Simulation summary

CeHg [Pm-3m] | hybrid DFT (HSE06) | density of electronic states g(E) within roughly 0.2 eV on either side of the Fermi level 0.709 states/eV per atom | degree of spin polarisation around E<sub>F</sub> 32.13 % | maximum site-projected spin moment 1.271 μ_B
rhombohedral lanthanum ferrite, uniaxial [11-20] strain of -1% | DFT-LDA | density of electronic states g(E) within roughly 0.2 eV on either side of the Fermi level 0.473 states/eV per atom | degree of spin polarisation around E<sub>F</sub> -50.02 % | maximum site-projected spin moment 3.480 μ_B [experimental value: unstrained LaFeO3 (Pnma): ordered moment = 4 μB (for Fe, 290 K, neutron powder diffraction)]